Crystal, Space group, Case, Theory, Remark, Result, measured
O1-NiO2, -, -, r2SCAN+U+rVV10, -, average on-site force constant of Ni 611 N/m; average on-site force constant of O 285 N/m, -
Fe4Pt3Co, C2/m, -, GGA-PBEsol, -, density of states within about 0.2 eV of the Fermi energy 0.954 states/eV per atom; spin polarization around the Fermi energy -58.84 %; maximum local spin moment 2.805 μ_B, -
TbTe3, Cmcm, -, r2SCAN+rVV10, -, mean atoms-in-molecules (AIM) basin volume for Tb 17.8 Å³; mean atoms-in-molecules (AIM) basin volume for Te 34.0 Å³, -
Co2CaSi2N, I4/mmm, -, r2SCAN meta-GGA, -, shear modulus μ 64.1 GPa; elastic modulus (E) 169 GPa; Poisson's ratio ν 0.32; theoretical density 4.67 g/cc; bulk modulus B 151 GPa; elastic anisotropy (universal index) 0.63, -
PuCe3O4Cl4, P4mm, -, r2SCAN+U, -, ΔEf -3.43 eV/atom, -
D019 GaFe3, -, (10-10) in-plane biaxial strain of -0.8%, HSE06 hybrid DFT, doubtful, volume per atom 12.9 Å³ per atom, unstrained GaFe3 (Pm-3m): volume 12.67 Å³/atom (diffraction)
SnY2CaN, P4/mmm, -, r2SCAN meta-GGA, -, single-crystal elastic constant C11 182 GPa; single-crystal elastic constant C12 47.8 GPa; single-crystal elastic constant C13 39.4 GPa; single-crystal elastic constant C33 143 GPa; single-crystal elastic constant C44 61.2 GPa; single-crystal elastic constant C66 66.6 GPa, -
Ru2CeCP, Cmcm, -, r2SCAN meta-GGA, -, shear modulus μ 83.4 GPa; elastic modulus (E) 218 GPa; Poisson's ratio ν 0.31; theoretical density 8.47 g/cc; bulk modulus B 186 GPa; elastic anisotropy (universal index) 0.24, -
InZn3CuS5, P1, "Li incorporated on the Zn sublattice, 1a site at (0.99, 0.4, 0.79)", r2SCAN with HSE06 band edges, -, acceptor ionization energy (0/-) 0.14 eV; (0/-) charge transition level below the CBM 2.04 eV, -
C3H5AgOS2, P21/c, -, r2SCAN+rVV10, -, "single-axis rms displacement u_rms (Ag, 298 K) 0.173 Å; single-axis rms displacement u_rms (H, 298 K) 0.242 Å; single-axis rms displacement u_rms (C, 298 K) 0.157 Å; single-axis rms displacement u_rms (O, 298 K) 0.158 Å; single-axis rms displacement u_rms (S, 298 K) 0.150 Å", -
Al3Ir4Ti, I4/mmm, -, r2SCAN meta-GGA, -, 450 nm reflectance 48 %; 550 nm reflectance 49 %; 633 nm reflectance 50 %; 650 nm reflectance 50 %, -
Zn2HgSSe2, Imm2, "P incorporated on the Se sublattice (next to 2 Hg and 2 Zn), 1-in-10 replacement", r2SCAN+D3(BJ)-ATM+SOC, doubtful: it includes the strain energy of another functional's geometry, substitution energy E_sub 1.61 eV, -
Cu2CeKF8, I422, -, HSE06 hybrid DFT, -, maximum absolute local magnetic moment on Ce (atomic-sphere integration) 0.93 μ_B; maximum absolute local magnetic moment on Cu (atomic-sphere integration) 0.81 μ_B, -
ordered Ga0.25Al0.75N, Pm, -, GW (G₀W₀@r2SCAN), -, calculated Eg^dir 5.53 eV; quasi-particle pole strength at the valence band top 0.80; CBM quasiparticle weight Z 0.83; calculated band gap in the presence of spin-orbit coupling 5.52 eV; calculated SOC-corrected minimum direct gap 5.52 eV, "Ga0.25Al0.75N (alloy, wurtzite, P63mc): band gap 5.25 eV (film, 300 K, deep-UV photoluminescence); Ga0.25Al0.75N (alloy, P63mc): band gap 5.2 eV (film, doped, 295 K, photoluminescence)"
Cs2Au2SnS4, Fddd, -, r2SCAN+rVV10, -, single-crystal elastic constant C11 46.5 GPa; single-crystal elastic constant C12 20.1 GPa; single-crystal elastic constant C13 10.0 GPa; single-crystal elastic constant C22 29.3 GPa; single-crystal elastic constant C23 10.0 GPa; single-crystal elastic constant C33 28.6 GPa, -
LaCaRbBr6, P-31c, -, r2SCAN+rVV10, -, energy above the hull (EAH) 59 meV atom⁻¹; atomisation energy per atom 3.99 eV/atom; theoretical density 3.53 g/cc, -